With r2SCAN, we obtain for CaRuVO6 (space group P-31c) an average Bader charge of Ca of 1.68 e, an average Bader charge of Ru of 2.16 e, an average Bader charge of V of 2.37 e and an average Bader charge of O of -1.03 e.

Calculations on C8H8ClCuN2 (space group P-1) with r2SCAN+rVV10 yield a closest N–H contact distance of 1.02 Å, a closest H–C contact distance of 1.08 Å, a closest N–C contact distance of 1.33 Å, a closest N–Cu contact distance of 1.85 Å and a closest Cu–Cl contact distance of 2.09 Å.

Calculations on a (001)-oriented surface of monoclinic KGdPdO<sub>3</sub> (potassium gadolinium palladium oxide) (space group C2/m) (K termination above O) with r2SCAN yield a surface relaxation Δz of the outer K atoms (relative to the slab center, outward positive) of -0.20 Å.

With r2SCAN, we obtain for Al8Co2Nd (space group Pbam) a ρλ product along the least favorable axis of 55.8 ×10⁻¹⁶ Ω m².

Calculations on tetragonal ordered Sc<sub>2</sub>Mg<sub>0.5</sub>Zn<sub>2.5</sub> (space group P4/mmm) with r2SCAN yield a mean atomic volume of 18.2 Å³ per atom.

Calculations on tetragonal MgPtTeO<sub>6</sub> (space group P4<sub>2</sub>nm) with r2SCAN yield a max. phonon frequency of 799 cm-1, a frequency of the highest longitudinal optical (LO) mode at the Γ point of 782 cm-1, a phonon band centre of 418 cm-1, a Debye temperature from the first moment of the phonon density of states of 803 K, a largest gap in the vibrational density of states (VDOS) of 89 cm-1 and a zero-point energy of 77.8 meV/atom.

With r2SCAN+rVV10, we obtain for hexagonal Ba<sub>2</sub>Sr<sub>3</sub>As<sub>3</sub> (barium strontium arsenide) (space group P6<sub>3</sub>/mcm) an electric field gradient (EFG) V<sub>zz</sub> at barium nuclei of 5.02 ×10²¹ V/m², an EFG asymmetry (Ba) of 0.00, a magnitude of e²qQ/h at the Ba site of 28.6 MHz, a maximum barium nuclear quadrupole resonance (NQR) frequency of 14.3 MHz, an electric field gradient (EFG) V<sub>zz</sub> at strontium nuclei of -7.62 ×10²¹ V/m² and an EFG asymmetry (Sr) of 0.63.

With HSE06 with spin–orbit coupling, we obtain for electrons in NaTi2(PO4)3 (space group R-3c) (remark: The electrons are so heavy that they may hop rather than move in bands, which the calculation assumes) a Seebeck coefficient S at T = 600 K and doping concentration 1e+18 cm⁻³ of -823 μV K⁻¹, a Seebeck coefficient S at T = 600 K and doping concentration 1e+19 cm⁻³ of -625 μV K⁻¹, a Seebeck coefficient S at T = 600 K and doping concentration 1e+20 cm⁻³ of -427 μV K⁻¹ and a Seebeck coefficient S at T = 600 K and doping concentration 1e+21 cm⁻³ of -234 μV K⁻¹.

Calculations on Hg<sub>B</sub> (site 3 of 3) in monoclinic AlBAs<sub>2</sub> (space group Cm) (1-in-8 replacement) with optB86b-vdW yield a calculated largest eigenvalue gap in the neighborhood of the Fermi level of 0.231 eV and a calculated gap between the highest occupied and lowest unoccupied levels of 0.000 eV.

Experimentally, ThNi2 (P6/mmm) has a volume of 17.34 Å³/atom (diffraction). Calculations on ThNi2 (space group P6/mmm) with r2SCAN yield a mean atomic volume of 18.1 Å³ per atom.

With BLYP, we obtain for Br1 Cl5 Cs2 K1 Mo1 (space group I4mm, #107) a largest single-site spin moment (m<sub>max</sub>) of 2.475 μB.

Calculations on beta-TiCu<sub>3</sub> with LDA (remark: doubtful: it includes the strain energy of another functional's geometry) yield a formation energy per atom of -0.09 eV per atom.

Calculations on mobile electrons in triclinic NbSbF<sub>10</sub> (space group P-1) with r2SCAN with spin–orbit coupling (remark: The electrons are so heavy that they may hop rather than move in bands, which the calculation assumes) yield a Seebeck coefficient S at T = 300 K and doping concentration 1e+18 cm⁻³ of -774 μV K⁻¹, a Seebeck coefficient S at T = 300 K and doping concentration 1e+19 cm⁻³ of -575 μV K⁻¹, a Seebeck coefficient S at T = 300 K and doping concentration 1e+20 cm⁻³ of -376 μV K⁻¹ and a Seebeck coefficient S at T = 300 K and doping concentration 1e+21 cm⁻³ of -176 μV K⁻¹.

Calculations on KLi2AcBi2 (space group P-3m1) with r2SCAN+rVV10 yield an electron DOS effective mass of 2.0 m0, an effective density of states for electrons at T = 300 K of 6.8e+19 cm^-3, an energy offset of the second conduction band from the first of 1.29 eV, an effective mass of a hole (m*<sub>h</sub>) of 0.43 m0, a DOS effective mass m*<sub>DOS</sub> (holes) of 0.88 m0 and an effective DOS N<sub>v</sub> (T = 300 K) of 2.1e+19 cm^-3.

With r2SCAN, we obtain for orthorhombic Y-Ni-In compound YNiIn<sub>2</sub>(112) surface (space group Cmcm) (spin-unpolarized) a vacuum work function of 4.00 eV.

Calculations on ScV2Al4 (space group I4/mmm) with r2SCAN yield a total magnetic moment per atom of 0.00 μB/atom.